First-principles data

* Al1 In4 P4 Sb1 in Imm2, (100) facet, 8.4 Å slab: N12 calculated smallest valence-to-conduction band gap at the same k-point 0.846 eV
* Cd1 Cl6 Rb1 Sb1 in P312, ε_biax = +2.4% in the (0001) plane: r²SCAN calculated smallest valence-to-conduction band gap at the same k-point 3.757 eV
* Ba3Lu4O9 in R32: WC calculated smallest valence-to-conduction band gap at the same k-point 3.088 eV [experiment: Ba3Lu4O9 (R3): band gap 5.64 eV (powder, diffuse reflectance)]
* As3 Ga4 Sb1 in Cm, uniaxial [001] strain of +3%, laterally clamped: HSE calculated smallest valence-to-conduction band gap at the same k-point 0.272 eV, E(ε) − E(0) 8.703 meV atom⁻¹, uniaxial stress (tension positive) 3.821 GPa [experiment: GaAs0.75Sb0.25 (alloy, F-43m): band gap 1.08 eV (film, 300 K, photoemission)]
* cubic LaAlO₃: HSE calculated smallest valence-to-conduction band gap at the same k-point 5.048 eV, optical transition energy (median) 10.58 eV [experiment: LaAlO3 (perovskite, R-3c): band gap 5.6 eV]
* Al4 O7 Sr1 in C2/c, +2% biaxial strain in (001), no Poisson relaxation: HSE calculated smallest valence-to-conduction band gap at the same k-point 5.227 eV [experiment: Al4 O7 Sr1 (C2/c): optical gap 5.11 eV (powder, doped with 15% Dy3+, combustion synthesis, UV absorption)]
* S2 Se1 Y2 in Immm, +2.25% shear deformation between [010] and [100]: HSE calculated smallest valence-to-conduction band gap at the same k-point 3.173 eV
* Al1 As2 In3 Sb2 in P3m1, (11-20) facet, 4.4 Å slab: HISS+SOC calculated smallest valence-to-conduction band gap at the same k-point 2.301 eV
* In1 Li1 S2 in P3m1: MGGAC calculated smallest valence-to-conduction band gap at the same k-point 3.576 eV [experiment: In1 Li1 S2 (Pna21): band gap 3.56 eV (295 K, optical transmittance)]
* Bi2 Ca5 O2 in P4/mmm, ε_biax = +1.2% in the (001) plane: HSE calculated smallest valence-to-conduction band gap at the same k-point 1.505 eV, optical transition energy (median) 4.577 eV, E(ε) − E(0) 2.520 meV atom⁻¹, half-trace of the in-plane stress tensor (compression negative) 1.470 GPa
* Be3 Hg2 Se6 Zn1 in P3m1: HSE calculated smallest valence-to-conduction band gap at the same k-point 0.900 eV, hole conductivity effective mass (directional harmonic mean) 0.385 m₀
* cubic Ba2BiTaO6 in Fm-3m: optB88-vdW calculated smallest valence-to-conduction band gap at the same k-point 2.689 eV [experiment: Ba2BiTaO6 (R-3): band gap 3.2 eV (film, 40 nm, optical absorption)]
* Ag2 Al1 Cl6 Na1 in R3: r²SCAN calculated smallest valence-to-conduction band gap at the same k-point 3.444 eV
* KNaHfF6 in P312: HSE calculated smallest valence-to-conduction band gap at the same k-point 9.348 eV, arithmetic mean of the Voigt and Reuss shear moduli 10.59 GPa, VRH-averaged elastic modulus E 27.25 GPa, C11 44.75 GPa, C12 21.85 GPa, C13 13.10 GPa
* Bi1 Cs1 H1 Sc1 in P3m1: SCAN0 calculated smallest valence-to-conduction band gap at the same k-point 3.276 eV
* FeSi-type RuSi in P213, +2.25% biaxial strain in the (001) plane, other dimensions held: GGA-PBEsol (remark: doubtful: the gap is so narrow that the bands may be crossed or inverted) calculated smallest valence-to-conduction band gap at the same k-point 0.324 eV [experiment: unstrained RuSi (P213): band gap 0.26 eV (electrical transport)]
* Au2 F8 Sn1 in P-1, free-standing 2D crystal, 1L: DFT-LDA calculated smallest valence-to-conduction band gap at the same k-point 1.508 eV
* cubic Hf₃N₄, ε_biax = -1.5% in the (110) plane: QSGW calculated smallest valence-to-conduction band gap at the same k-point 1.991 eV [experiment: unstrained Hf3N4 (cubic (c-Hf3N4), I-43d): band gap 1.8 eV]
* Ca1 P4 in P2₁/c, (010) facet, 10.3 Å slab: HSE calculated smallest valence-to-conduction band gap at the same k-point 1.594 eV
* C₅H₉NSe₃S in P1: LC-ωPBE calculated smallest valence-to-conduction band gap at the same k-point 7.576 eV
* Ga2 Hf1 Mg1 O6 in R3: r²SCAN calculated smallest valence-to-conduction band gap at the same k-point 4.427 eV
* Br1 Cl2 Rb1 Sr1 in P4/mbm, (100) facet, 7.6 Å slab: evGW0@r²SCAN (remark: doubtful) calculated smallest valence-to-conduction band gap at the same k-point 8.393 eV
* Ge3 Se1 Te2 in Immm: AM05 calculated smallest valence-to-conduction band gap at the same k-point 0.149 eV
* I1 O1 Y1 in R-3m: DD-r²SCANH calculated smallest valence-to-conduction band gap at the same k-point 4.021 eV
* As1 Cd1 La1 O1 in P4/nmm, in the unit cell of LaZnAsO: HSE calculated smallest valence-to-conduction band gap at the same k-point 2.040 eV
* Ba2 Cl6 Sr1 in P-62m: HSE calculated smallest valence-to-conduction band gap at the same k-point 5.620 eV
* Al1 As4 Ga4 P1 in R3m: TASK calculated smallest valence-to-conduction band gap at the same k-point 1.775 eV
* pyrochlore In₂Si₂O₇, +5.4% shear deformation between [001] and [110]: DD-r²SCANH calculated smallest valence-to-conduction band gap at the same k-point 5.398 eV
* Al2 In1 N5 Sc2 in R3m, pressure: 1.5 GPa: r²SCAN calculated smallest valence-to-conduction band gap at the same k-point 2.073 eV
* Ba2ZnO3 in Immm, on the lattice of Sr2ZnO3: HSE12s calculated smallest valence-to-conduction band gap at the same k-point 1.889 eV
* Ag2 Ga1 Lu1 Se2 Te2 in C2: r²SCAN+D3(BJ)-ATM calculated smallest valence-to-conduction band gap at the same k-point 1.515 eV
* In1 N2 Sc1 in Amm2: r²SCAN calculated smallest valence-to-conduction band gap at the same k-point 1.464 eV